Calculated properties

## 15R-SZn
DFT-r2SCAN results
formation energy: -0.98 eV/atom
measured: SZn (sphalerite, F-43m): formation enthalpy = -205.18 kJ/mol (298 K)

## Sr2CuO2(CO3) (I4/m)
DFT-r2SCAN results
magnetization M: 0.00 μB/atom

## MnPtAuZn (I-4m2)
DFT-r2SCAN results
unscreened plasma frequency: 5.09 eV
v$_F$,rms: 8.12 ×10⁵ m/s
resistivity–mean free path product (ρλ): 16.3 ×10⁻¹⁶ Ω m²
plasma frequency along the direction where it is lowest: 3.10 eV
largest principal value of ω$_p$: 5.84 eV
ρ$_{0λ}$ along the best axis: 12.8 ×10⁻¹⁶ Ω m²

## Ge$_7$SnTe$_8$ (No. 160), Ag incorporated on the Sn sublattice (Ag$_{Sn}$)
a hydrogen-like model (on r²SCAN+rVV10's band mass) results
remark: a hydrogen-like estimate
acceptor ionization energy: 0.00 eV
distance of the deepest charge transition level from the closer band edge: 0.00 eV

## Co$_2$Fe$_{15}$Nd$_2$ (No. 166)
DFT-r2SCAN results
formation energy: 0.05 eV/atom

## As$_2$Sn$_2$Sr (No. 166)
r²SCAN+rVV10 results
V$_{zz}$(Sr): 0.00 ×10²¹ V/m²
V$_{zz}$(Sn): -7.17 ×10²¹ V/m²
η of the EFG at Sn: 0.00
V$_{zz}$(As): -6.69 ×10²¹ V/m²
η of the EFG at As: 0.00
As quadrupolar coupling constant C$_Q$ (absolute value): 50.3 MHz

## SSe$_2$ (No. 5)
r²SCAN+rVV10 results
pressure derivative of the highest mode frequency: -9.9 cm-1/GPa
Gruneisen parameter of the highest phonon mode: -0.40
minimum phonon Gruneisen parameter with a low-frequency cutoff of 50 cm-1: -0.4
K$_0$: 13 GPa

## Mg$_2$Zn$_3$ (No. 43)
DFT-r2SCAN results
width of the hyperbolic frequency range: 0.00 eV
⟨ε$_2$^inter⟩ (800–2500 nm): 89

## PPd$_3$Sr (No. 99)
DFT-r2SCAN results
Pd 4d orbital occupancy per atom: 9.4
occupied Pd 4d band centre relative to E$_F$: -3.05 eV
P 3p orbital occupancy per atom: 3.8
occupied P 3p band centre relative to E$_F$: -4.43 eV

## FePTe (P21/c)
r²SCAN + SOC results
remark: The undoped crystal's own electrons and holes change the coefficient by 10 μV/K or more up to 10¹⁹ per cm³ at 900 K, and the second set's often at heavier doping and lower temperature too. Those values, of which some even have their sign reversed, hang on the gap, and on giving electrons and holes the same relaxation time. r2SCAN usually makes a gap too narrow
σ/τ (undoped, best-conducting axis, 600 K): 0.00082 ×10¹⁸ per Ω m s
σ/τ (undoped, best-conducting axis, 900 K): 0.045 ×10¹⁸ per Ω m s
undoped electrical conductivity over relaxation time along the second principal axis at 600 K: 0.00071 ×10¹⁸ per Ω m s
undoped electrical conductivity over relaxation time along the second principal axis at 900 K: 0.035 ×10¹⁸ per Ω m s
σ/τ (no doping, third principal direction, T = 600 K): 0.00071 ×10¹⁸ per Ω m s
σ/τ (no doping, third principal direction, T = 900 K): 0.035 ×10¹⁸ per Ω m s

## CuPd$_2$Pt (No. 65)
EAM (force field) results
compression modulus: 214 GPa

## baddeleyite (O$_2$Zr), Cl-Al pair (Cl$_{O}$–Al$_{Zr}$)
DFT-HSE06 results
magnetic moment (q = 0): 0 μB
magnetic moment (q = -1): 1 μB

## Ba$_2$S$_4$Si (No. 11)
r²SCAN+rVV10 results
bulk-to-shear modulus ratio: 1.77
longitudinal speed of sound: 3.99 km s⁻¹
shear-wave speed c$_s$: 2.27 km s⁻¹
Debye velocity: 2.52 km s⁻¹
Debye temperature: 251 K
theoretical minimum κ$_L$: 0.53 W/mK

## C$_{11}$H$_{17}$NO$_3$ (No. 1), -0.75% uniaxial deformation along [001]
rVV10 results
maximum first-shell bond length around hydrogen: 1.105 Å
average strain perpendicular to the loading direction: 0.172 %

## C$_{12}$H$_{21}$NO (No. 4)
r²SCAN+rVV10 results
E_above_hull: 119 meV per atom
E$_{coh}$: 4.43 eV/atom
crystal density: 1.22 g/cm^3

## Al$_3$Co$_2$W$_3$ (No. 189), lattice fixed to that of Ti$_3$Co$_2$Al$_3$
PET-OMat-S (machine-learned potential) results
C$_{11}$: 241.9 GPa
C$_{12}$: 127.7 GPa
C$_{13}$: 194.9 GPa
C$_{33}$: 140.3 GPa
C$_{44}$: 85.66 GPa

## bixbyite In$_2$O$_3$ (No. 206)
SCAN results
formation energy: -1.84 eV/atom
measured: formation enthalpy = -925.8 kJ/mol (298 K, Kubaschewski thermochemical tables)

## CrNdO$_6$Te (No. 163)
r²SCAN+U results
remark: 4f levels left out
calculated smallest valence-to-conduction band separation at the same k-point: 3.29 eV
calculated SOC-corrected band gap: 3.18 eV

## AsBi$_2$La$_4$N$_2$ (No. 12)
r²SCAN+rVV10 results
CIELAB lightness L*: 61
a* value: -2
color parameter b*: -5
colour coordinate C* (CIELAB): 5

## BiCl$_6$Pu (No. 148)
r²SCAN+rVV10 results
valence-band separation E$_{v1}$ − E$_{v2}$ within the VBM spin channel: 0.15 eV
energy separation between the spin-up and spin-down valence-band maxima: 1.85 eV

## AgLaOS (No. 129), vacant O site (Va$_{O}$), in the growth regime where the defect forms most readily
r²SCAN with HSE06 band edges results
remark: further charges may be stable; The perfect crystal gains by a distortion that a defect or a carrier set off in another calculation, so it is probably unstable at 0 K, and these numbers are for the undistorted form
formation energy (charge +2, Fermi level at VBM): -0.75 eV
formation energy (charge +1, Fermi level at VBM): 1.03 eV

## Cl$_4$PdTl$_2$ (No. 123)
r²SCAN+rVV10 and r²SCAN results
electron Fröhlich coupling constant: 5.13
electron-polaron binding energy E$_b$: 79 meV
Fröhlich electron-phonon coupling parameter for holes: 3.80
hole polaron binding energy: 57 meV
hole-polaron mass m$_{pol}$: 1.3 m_0
average LO phonon energy: 14 meV

## Rb₂KCuF₆ (I4/m, No. 87)
DFT-r2SCAN results
n-type DOS effective mass: 29 m_0
N$_c$ at room temperature: 3.9e+21 per cm³
energy separation to the next conduction band of the same spin: 0.01 eV
effective hole mass for density of states calculations: 36 m_0
hole effective density of states (Nv) at room temperature: 5.5e+21 per cm³
valence-band separation E$_{v1}$ − E$_{v2}$ within the VBM spin channel: 0.00 eV

## BaSnO$_3$/KTaO$_3$ heterojunction, strained to PrScO$_3$ (001)
a dielectric-dependent hybrid + SOC results
valence band offset ΔE$_v$ (positive if lower in KTaO$_3$): -0.426 eV
calculated bandgap of BaSnO$_3$: 3.555 eV
calculated bandgap of KTaO$_3$: 3.677 eV

## Al$_5$PSb$_4$ (No. 160)
DFT (LDA) results
average volume per atom: 27.0 Å³ per atom

## Ga$_6$P$_5$Sb (No. 8)
DFT-HSE06 results
calculated smallest valence-to-conduction band gap at the same k-point: 1.429 eV

## α-N$_3$Rb (No. 140), mobile electrons
r²SCAN + SOC results
maximum power factor divided by relaxation time at room temperature: 8.1 ×10¹⁰ W/(m K² s)
maximum power factor divided by relaxation time at 600 K: 28 ×10¹⁰ W/(m K² s)
maximum power factor divided by relaxation time at 900 K: 47 ×10¹⁰ W/(m K² s)

## CuPbS$_3$Y (No. 62)
DFT-r2SCAN results
ω$_{max}$: 306 cm-1
maximum longitudinal phonon frequency at the Gamma point: 306 cm-1
⟨ω$_{ph}$⟩: 162 cm-1
Debye temp. (from avg. phonon frequency): 311 K
largest gap in the phonon spectrum: 12 cm-1
vibrational zero-point energy: 30.2 meV per atom

## Se$_2$TeZn$_3$ (No. 9)
r²SCAN+rVV10 with HSE06 band edges results
Fermi-level limit for hole doping measured upward from the top of the valence band: -0.40 eV
E$_C$ − E$_F$ at the n-type dopability limit: 0.11 eV

## Ca$_2$GaO$_5$Rh (No. 36), 300 K
DFT-r2SCAN results
v$_{median}$ of heat carriers along the axis of smallest κ: 2.2 km s⁻¹
median lifetime of heat-carrying phonons along the direction of lowest thermal conductivity: 9.6 ps

## GeInNaTe$_4$ (No. 82)
r²SCAN+rVV10 results
E_above_hull: 31 meV per atom
E$_{coh}$: 2.97 eV/atom
crystal density: 4.91 g/cm^3
formation energy with SOC: -0.417 eV/atom

## orthorhombic Ag$_2$Se, p-type carriers
r²SCAN + SOC results
remark: The undoped crystal's own electrons and holes change the coefficient by 10 μV/K or more up to 10²⁰ per cm³ at 300 K, up to 10²⁰ at 600 K and up to 10²¹ at 900 K, and the second set's often at heavier doping and lower temperature too. Those values, of which some even have their sign reversed, hang on the overlap, and on giving electrons and holes the same relaxation time. r2SCAN can close a real gap. HSE06 gives these bands no gap
thermopower S with 1e+18 carriers/cm³ at 600 K: -34 μV K⁻¹
thermopower S with 1e+19 carriers/cm³ at 600 K: -25 μV K⁻¹
thermopower S with 1e+20 carriers/cm³ at 600 K: 70 μV K⁻¹
thermopower S with 1e+21 carriers/cm³ at 600 K: 122 μV K⁻¹